First-principles data

compound; symmetry; case; theory; remark; result
cubic Cs₂RbAgF₆; Fm3̄m; -; LDA; doubtful: the average over energy may be far from the value at the Fermi level itself, and can even change the other way; electronic DOS in a window of about ±0.2 eV centered on the Fermi energy 0.874 states/eV per atom
tetragonal CuAlAsO; P4/nmm; -; r2SCAN; -; "bare intraband plasma frequency ħω_p 5.23 eV; smallest principal Drude plasma energy ħω_p 1.03 eV; position of the lowest plasmon resonance 9.61 eV; solar absorptivity of the opaque material 43 %; hyperbolic window width 0.93 eV"
YSc6S8; Fm-3m; -; r2SCAN; -; "λ_e-ph 0.43; partial λ of the lowest three phonon branches relative to λ_tot 6 %; critical temperature for superconductivity 0.69 K; T_c (anisotropic) 0.91 K; McMillan T_c 0.77 K; T_c^AD 0.78 K"
tetragonal NaCuSe; P4/nmm; -; r2SCAN; -; "second-order elastic constant C11 94.9 GPa; second-order elastic constant C12 15.2 GPa; second-order elastic constant C13 30.8 GPa; second-order elastic constant C33 71.7 GPa; second-order elastic constant C44 23.0 GPa; second-order elastic constant C66 14.7 GPa"
monoclinic Gd₆Al₉SiO₂₃N; C2; site: Gd1; an estimate of Ce³⁺'s light (PBEsol ΔSCF and a learned potential's force constants); -; "estimated Stokes shift for trivalent cerium 0.28 eV; est. emission FWHM per band (Ce³⁺ doublet, 300 K) 229 meV"
orthorhombic NiFeO(PO₄); Pnma; -; r2SCAN+U; -; "highest lattice vibrational frequency 1183 cm⁻¹; highest LO phonon frequency at Γ 1183 cm⁻¹; average phonon frequency 456 cm⁻¹; T_D derived from the average phonon frequency 874 K; widest phononic band gap 305 cm⁻¹; zero-point energy 84.7 meV per atom"
monoclinic Tl₂Cu₂UTe₄; C2/m; -; HSE06; -; calculated VBM–CBM gap 1.08 eV
rhombohedral MgAg₃Ga₃; R3̄; -; r2SCAN; -; "Ag 4d PDOS at E_F (states/eV/Ag atom) 0.046; Ga 4s PDOS at E_F (states/eV/Ga atom) 0.047; Ga 4p PDOS at E_F (states/eV/Ga atom) 0.33"
monoclinic PbZn₅S₄Te₂; Cm; -; PBEsol; -; lowest q = 0 optical phonon frequency ν_opt (minus sign if imaginary) 27.23 cm⁻¹
tetragonal ZrSnO₄; I4₁/a; electrons as charge carriers; r2SCAN + SOC; -; "peak relaxation-time-normalized power factor at 300 K 5.5 ×10¹⁰ W/(m K² s); peak relaxation-time-normalized power factor at 600 K 16 ×10¹⁰ W/(m K² s); peak relaxation-time-normalized power factor at 900 K 27 ×10¹⁰ W/(m K² s)"
hexagonal NbMn₃B₂; P6/mmm; -; r2SCAN; -; "bulk resistivity times mean free path along the axis where the product is largest 15.2 ×10⁻¹⁶ Ω m²; current spin polarization 30 %"
orthorhombic SrGeOS₂; P2₁2₁2₁; at 600 K; r2SCAN; -; "median mean free path of heat-carrying phonons 6.4 nm; v_median of heat-carrying phonons 2.1 km/s; τ_median of heat-conducting phonons 3.2 ps"
orthorhombic Ti₃NiIr₂InAl₂; Amm2; -; r2SCAN; -; "In quadrupolar coupling magnitude 171 MHz; highest NQR transition frequency for In 28.2 MHz; principal EFG component V_zz at the Al site 1.39 ×10²¹ V/m²; η_Q(Al) 0.38; Al quadrupolar coupling magnitude 4.93 MHz; highest NQR transition frequency for Al 1.44 MHz"
orthorhombic BaCe₂ZnN₄; Cmcm; -; r2SCAN shifted to the HSE06 gap; -; "calculated absorption edge offset above E_g 0.23 eV; direct absorption onset at α = 10 μm⁻¹ 2.71 eV; direct absorption coefficient at 589 nm 0.00 per μm; maximum theoretical PV efficiency for a 0.5-micrometer-thick absorber (direct absorption only) 12.9 %"
WCo3; I4/mmm; -; r2SCAN; -; "electronic DOS in a window of about ±0.4 eV centered on the Fermi energy 0.630 states/eV per atom; spin polarization near the Fermi level -18.89 %; maximum local spin moment 1.150 μB"
hexagonal Al₂(SeO₃)₃·6H₂O; P6̄2c; -; r2SCAN+rVV10; -; E(VB) − E(VB−1) 0.00 eV
Nb2InC; R-3m; -; PBEsol; -; electron-phonon resistivity at 300 K 22.3 μΩ cm
orthorhombic scandium tantalate (ScTaO₄); Pnc2; -; r2SCAN; -; "electronic dielectric constant 4.73; vibrational part of the static dielectric constant 19.5; optical refractive index 2.18; birefringence 0.077; normal-incidence reflectivity from ε_∞ 0.137; electronic polarisability 9.25 Å³ per formula unit"
zinc-blende GaAs; F-43m; S on As's site next to Sn on Ga's site; HSE06; -; "total spin moment for q = +2 0 μB; total spin moment for q = 0 0 μB"
monoclinic MgCuIn₃; P2₁/c; -; r2SCAN; -; bulk resistivity times mean free path along the axis where the product is largest 15.5 ×10⁻¹⁶ Ω m²
TiO₂ (101) [I4₁/amd]/orthorhombic OsP₂ (001); -; -; r2SCAN+rVV10 with HSE06 band edges; -; "valence-band offset (film minus the substrate) -3.06 eV; conduction-band offset (film minus the substrate) -0.848 eV"
monoclinic RbTlCo₂Br₆; C2/c; -; r2SCAN+U+rVV10; -; "principal EFG component V_zz at the Co site 1.17 ×10²¹ V/m²; η_Q(Co) 0.54; Co quadrupolar coupling magnitude 11.8 MHz; highest NQR transition frequency for Co 2.46 MHz"
tetragonal Ti₄Ru₅Zn; P4/mmm; -; r2SCAN; -; phonon cutoff energy 47 meV
Ca3N2; P-3m1; +2.4% biaxial strain in the (10-10) plane; PBEsol; -; volume per atom 17.2 Å^3/atom
trigonal NiHfCl₆; P3̄1c; -; HSE06; -; calculated VBM–CBM gap 4.56 eV
PtAuAg2; R-3m; 1 + 1 superlattice; vdW-DF-C09; -; volume per atom 16.3 Å^3/atom
Ca2Sb; I4/mmm; (001) surface; r2SCAN+rVV10; -; E_vac − E_VBM 2.64 eV
monoclinic KSb; P2₁/c; substitutional selenium impurity at the antimony site (SeSb), site 4e at 0.32 0.6 0.29; r2SCAN+rVV10 with HSE06 band edges; -; "ZPL of the conduction-band-to-defect transition (initial charge state +1) 0.69 eV; lattice reorganization energy λ (e⁻ capture, initial q = +1) 0.32 eV; average phonon energy for electron capture in charge state +1 12 meV; lower-bound estimate of the Huang–Rhys parameter S for electron trapping in charge state +1 26.9; classical barrier for nonradiative electron capture in the +1 charge state 0.11 eV; emission peak energy for radiative electron capture in charge state +1 0.38 eV"
orthorhombic SrGa₂Se₂S₂; Cccm; at 300 K; r2SCAN+rVV10; -; "single-grain lattice thermal conductivity κ_l (a axis, 100 nm grain) 3.2 W m-1 K-1; κ_L ∥ b (within one 100 nm grain) 1.6 W m-1 K-1; intragrain lattice thermal conductivity along c for a grain size of 100 nm 1.5 W m-1 K-1"
tetragonal La₂Ni₃IrGe₄; P4̄m2; -; r2SCAN; -; "principal EFG component V_zz at the La site -2.16 ×10²¹ V/m²; η_Q(La) 0.24; La quadrupolar coupling magnitude 10.7 MHz; highest NQR transition frequency for La 2.29 MHz"
MgZnSi2As4; I-4; -; r2SCAN; -; "Fröhlich coupling constant α for electrons 0.197; electron polaron binding energy E_p 7.7 meV; electron effective mass including polaronic renormalisation 0.39 m_0; Fröhlich α (holes) 0.177; hole polaron binding energy 6.8 meV"
tetragonal BaPbCl₄; P4/mmm; -; PBEsol; -; volume per atom 29.5 Å^3/atom